Simulation summary

Within r²SCAN, Ca2AgCuF8 (P-1) (T/K = 300) is found to have a lattice thermal conductivity along the a axis of 2.7 W m⁻¹ K⁻¹, a lattice thermal conductivity κl in the b direction of 2.9 W m⁻¹ K⁻¹ and a lattice part of the thermal conductivity along c of 2.7 W m⁻¹ K⁻¹.
Within r²SCAN+U, Ca2Mo3O8 (P63mc) (T/K = 600) is found to have a lattice heat conductivity of 3.4 W m⁻¹ K⁻¹, an isotopically pure κph of 3.4 W m⁻¹ K⁻¹, a κ_lat (grain size 100 nm) of 2.7 W m⁻¹ K⁻¹, a thermal diffusivity due to phonons of 1.2 mm²/s, a ρc_v of 2.80 MJ/(m³ K) and an anharmonic linewidth/frequency (heat-capacity-weighted, %) of 3.6.
Sr2BiRuO6 (P21/c) (T/K = 300) was studied in r²SCAN, where its lattice heat conductivity equals 1.4 W m⁻¹ K⁻¹, its isotopically pure κph equals 1.4 W m⁻¹ K⁻¹, its κ_lat (grain size 100 nm) equals 1.3 W m⁻¹ K⁻¹, its thermal diffusivity due to phonons equals 0.57 mm²/s, its ρc_v equals 2.47 MJ/(m³ K) and its anharmonic linewidth/frequency (heat-capacity-weighted, %) equals 6.5.
ZnGeO3 ilmenite (T/K = 300) was studied in r²SCAN, where its lattice heat conductivity equals 9.4 W m⁻¹ K⁻¹, its isotopically pure κph equals 9.6 W m⁻¹ K⁻¹, its κ_lat (grain size 100 nm) equals 6.0 W m⁻¹ K⁻¹, its thermal diffusivity due to phonons equals 3.0 mm²/s, its ρc_v equals 3.10 MJ/(m³ K) and its anharmonic linewidth/frequency (heat-capacity-weighted, %) equals 1.8.
Within r²SCAN+U, Sr3ScCrO6 (R-3c) (T/K = 300) is found to have a lattice thermal conductivity along the a axis of 5.5 W m⁻¹ K⁻¹, a lattice thermal conductivity κl in the b direction of 5.5 W m⁻¹ K⁻¹ and a lattice part of the thermal conductivity along c of 13 W m⁻¹ K⁻¹.
CaBi2HfO6 (R3) (T/K = 300) was studied in r²SCAN, where its lattice heat conductivity equals 1.9 W m⁻¹ K⁻¹, its isotopically pure κph equals 1.9 W m⁻¹ K⁻¹, its κ_lat (grain size 100 nm) equals 1.6 W m⁻¹ K⁻¹, its thermal diffusivity due to phonons equals 0.83 mm²/s, its ρc_v equals 2.30 MJ/(m³ K) and its anharmonic linewidth/frequency (heat-capacity-weighted, %) equals 5.6.
SrSnTeO6 (P312) (at 600 K) was studied in r²SCAN, where its lattice thermal conductivity along the a axis equals 4.8 W m⁻¹ K⁻¹, its lattice thermal conductivity κl in the b direction equals 4.8 W m⁻¹ K⁻¹ and its lattice part of the thermal conductivity along c equals 2.2 W m⁻¹ K⁻¹.
YPaSe4 (C2/m) (T/K = 600) was studied in r²SCAN+rVV10, where its lattice thermal conductivity along the a axis equals 1.5 W m⁻¹ K⁻¹, its lattice thermal conductivity κl in the b direction equals 4.3 W m⁻¹ K⁻¹ and its lattice part of the thermal conductivity along c equals 3.8 W m⁻¹ K⁻¹.
Within r²SCAN, Mg7Si2O8(OH)6 (P63) (T/K = 300) is found to have a lattice heat conductivity of 4.6 W m⁻¹ K⁻¹, an isotopically pure κph of 4.7 W m⁻¹ K⁻¹, a κ_lat (grain size 100 nm) of 3.6 W m⁻¹ K⁻¹, a thermal diffusivity due to phonons of 1.6 mm²/s, a ρc_v of 2.87 MJ/(m³ K) and an anharmonic linewidth/frequency (heat-capacity-weighted, %) of 2.1.
Within r²SCAN+U, NiWO4 (P2/c) (at 600 K) is found to have a lattice thermal conductivity along the a axis of 4.2 W m⁻¹ K⁻¹, a lattice thermal conductivity κl in the b direction of 3.4 W m⁻¹ K⁻¹ and a lattice part of the thermal conductivity along c of 5.9 W m⁻¹ K⁻¹.
Within r²SCAN+U, Mg2FeRuO6 (R3) (T/K = 300) is found to have a lattice heat conductivity of 11 W m⁻¹ K⁻¹, an isotopically pure κph of 11 W m⁻¹ K⁻¹, a κ_lat (grain size 100 nm) of 6.7 W m⁻¹ K⁻¹, a thermal diffusivity due to phonons of 3.8 mm²/s, a ρc_v of 3.01 MJ/(m³ K) and an anharmonic linewidth/frequency (heat-capacity-weighted, %) of 1.3.
Tm2MgSe4 (Fd-3m) (at 300 K) was studied in r²SCAN+rVV10, where its lattice heat conductivity equals 5.5 W m⁻¹ K⁻¹, its isotopically pure κph equals 5.5 W m⁻¹ K⁻¹, its κ_lat (grain size 100 nm) equals 2.6 W m⁻¹ K⁻¹, its thermal diffusivity due to phonons equals 3.7 mm²/s, its ρc_v equals 1.47 MJ/(m³ K) and its anharmonic linewidth/frequency (heat-capacity-weighted, %) equals 1.2.
Within r²SCAN+U, Ga2CrVO6 (R3) (T/K = 600) is found to have a lattice heat conductivity of 4.6 W m⁻¹ K⁻¹, an isotopically pure κph of 4.6 W m⁻¹ K⁻¹, a κ_lat (grain size 100 nm) of 3.7 W m⁻¹ K⁻¹, a thermal diffusivity due to phonons of 1.2 mm²/s, a ρc_v of 3.86 MJ/(m³ K) and an anharmonic linewidth/frequency (heat-capacity-weighted, %) of 4.2.
ordered In0.25Al0.75As (P-43m) (T/K = 300) was studied in r²SCAN, where its lattice heat conductivity equals 31 W m⁻¹ K⁻¹, its isotopically pure κph equals 31 W m⁻¹ K⁻¹, its κ_lat (grain size 100 nm) equals 11 W m⁻¹ K⁻¹, its thermal diffusivity due to phonons equals 20 mm²/s, its ρc_v equals 1.55 MJ/(m³ K) and its anharmonic linewidth/frequency (heat-capacity-weighted, %) equals 0.37.
Within r²SCAN+U, FeTaO4 (Pbcn) (T/K = 300) is found to have a lattice heat conductivity of 6.3 W m⁻¹ K⁻¹, an isotopically pure κph of 6.3 W m⁻¹ K⁻¹, a κ_lat (grain size 100 nm) of 4.4 W m⁻¹ K⁻¹, a thermal diffusivity due to phonons of 2.2 mm²/s, a ρc_v of 2.83 MJ/(m³ K) and an anharmonic linewidth/frequency (heat-capacity-weighted, %) of 2.5.
Within r²SCAN, BaCa2MgSi2O8 (P-3) (T/K = 600) is found to have a lattice heat conductivity of 2.0 W m⁻¹ K⁻¹, an isotopically pure κph of 2.0 W m⁻¹ K⁻¹, a κ_lat (grain size 100 nm) of 1.8 W m⁻¹ K⁻¹, a thermal diffusivity due to phonons of 0.65 mm²/s, a ρc_v of 3.01 MJ/(m³ K) and an anharmonic linewidth/frequency (heat-capacity-weighted, %) of 4.7.
Within r²SCAN+rVV10, LaInS3 (P21/m) (T/K = 600) is found to have a lattice thermal conductivity along the a axis of 1.2 W m⁻¹ K⁻¹, a lattice thermal conductivity κl in the b direction of 1.7 W m⁻¹ K⁻¹ and a lattice part of the thermal conductivity along c of 1.1 W m⁻¹ K⁻¹.
perovskite KMgF3 (T/K = 300) was studied in r²SCAN, where its lattice heat conductivity equals 7.4 W m⁻¹ K⁻¹, its isotopically pure κph equals 7.5 W m⁻¹ K⁻¹, its κ_lat (grain size 100 nm) equals 6.4 W m⁻¹ K⁻¹, its thermal diffusivity due to phonons equals 2.6 mm²/s, its ρc_v equals 2.82 MJ/(m³ K) and its anharmonic linewidth/frequency (heat-capacity-weighted, %) equals 2.2. In experiments on it, the thermal conductivity is 10 W/(m K) (295 K).
Within r²SCAN, BaSr2F6 (I4/mmm) (T/K = 300) is found to have a lattice heat conductivity of 5.6 W m⁻¹ K⁻¹, an isotopically pure κph of 5.6 W m⁻¹ K⁻¹, a κ_lat (grain size 100 nm) of 3.8 W m⁻¹ K⁻¹, a thermal diffusivity due to phonons of 2.6 mm²/s, a ρc_v of 2.19 MJ/(m³ K) and an anharmonic linewidth/frequency (heat-capacity-weighted, %) of 2.7.